Computed values

When Na2CuSi4O10 (P-1) is measured, the volume is 12.58 Å³/atom (diffraction). According to r²SCAN+U, Na2CuSi4O10 (P-1) has a volume of 12.6 Å³/atom.
At the r²SCAN level, cerium nickel antimonide (CeNi2Sb2) (P4/nmm) shows a volume of 19.9 Å³/atom.
At the TM level, the Mg-Zr-Ag compound MgZrAg (P63/mmc) shows a volume of 19.3 Å³/atom.
According to SevenNet-0 (machine-learned potential), Sr4SbBiO (I4mm) has a volume of 32.0 Å³/atom.
According to r²SCAN+U, CoMn2Fe3(PO4)6 (P1) has a volume of 11.9 Å³/atom.
At the SevenNet-0+D3(BJ) (machine-learned potential) level, Cs2TeO4 (I-42m) shows a volume of 33.7 Å³/atom.
At the r²SCAN+rVV10 level, NaScGe2Cl8 (P-1) shows a volume of 25.7 Å³/atom.
According to r²SCANh, Ra4Ba2Hf5TiO18 (C2/m) has a volume of 14.5 Å³/atom.
At the MS0 level, barium iridium scandium oxide (Ba2IrScO6) (Fm-3m) shows a volume of 13.6 Å³/atom.
According to r²SCAN+rVV10, cesium lithium osmium chloride (CsLi2OsCl8) (P-1) has a volume of 25.4 Å³/atom.
At the LDA level, barium strontium aluminum oxide (Ba2SrAlO) (P4/mmm) shows a volume of 28.8 Å³/atom.
According to r²SCAN, lanthanum magnesium iridium germanide (LaMgIrGe2) (I-4m2) has a volume of 19.7 Å³/atom.
According to r²SCAN, the Ti-Fe-In compound Ti2FeIn (P4/mmm) has a volume of 16.5 Å³/atom.
At the SevenNet-l3i5 (machine-learned potential) level, the Nb-Cu compound Nb3Cu2 (I4/mmm) shows a volume of 16.0 Å³/atom.
According to r²SCAN+U+rVV10, MnSb2H4F16 (P-1) has a volume of 11.8 Å³/atom.
At the PBEsol level, La2SeSHF (P3m1) ((1,1) superlattice) shows a volume of 18.9 Å³/atom.
According to r²SCAN+rVV10, lanthanum indium antimonide (La2InSb) (Cmcm) has a volume of 34.2 Å³/atom.
According to r²SCAN, the Co-Ni-Zn compound CoNiZn6 (I4/mmm) has a volume of 12.9 Å³/atom.
At the r²SCAN level, lithium calcium iron nitride (LiCa2Fe2N3) (C2/c) shows a volume of 13.6 Å³/atom.
At the PET-OMat-S (machine-learned potential) level, the Ca-Rh compound Ca8Rh (Fm-3m) shows a volume of 38.5 Å³/atom.
According to r²SCAN, Hf3CSe3 (P21/m) has a volume of 19.4 Å³/atom.
According to vdW-DF3-opt2, PtZrSe3Te (P3m1) has a volume of 24.0 Å³/atom.
According to r²SCAN, lithium silver aluminum sulfide (LiAgAl2S4) (I-4) has a volume of 20.5 Å³/atom.
According to r²SCAN+rVV10, TaNbGe2As6 (Cm) has a volume of 20.3 Å³/atom.
Measurements on Yb2Co12P7 (P-6) find a volume of 12.04 Å³/atom (diffraction). At the r²SCAN level, ytterbium cobalt phosphide (Yb2Co12P7) (P-6) shows a volume of 11.7 Å³/atom.
According to r²SCAN-L, Hf2WAg (P4/mmm) has a volume of 19.2 Å³/atom.
According to r²SCAN+rVV10, PuH2Br (R-3m) has a volume of 16.6 Å³/atom.
Measurements on Cr2N (P-31m) find a volume of 9.97 Å³/atom (diffraction). According to r²SCAN, chromium nitride (Cr2N) (I41/amd) has a volume of 11.3 Å³/atom.
At the HSE06 level, the W-Pd-Ag compound WPd2Ag (P4/mmm) shows a volume of 15.5 Å³/atom.
According to PET-OMat-S (machine-learned potential), Pt10CoNi (P2/m) (remark: not the ground state) has a volume of 15.2 Å³/atom.
At the r²SCAN level, the Ti-Mo compound Ti2Mo5 (R-3m) shows a volume of 15.6 Å³/atom.
According to r²SCAN, the Ba-Pt-Zn compound Ba2Pt2Zn (Fdd2) has a volume of 26.0 Å³/atom.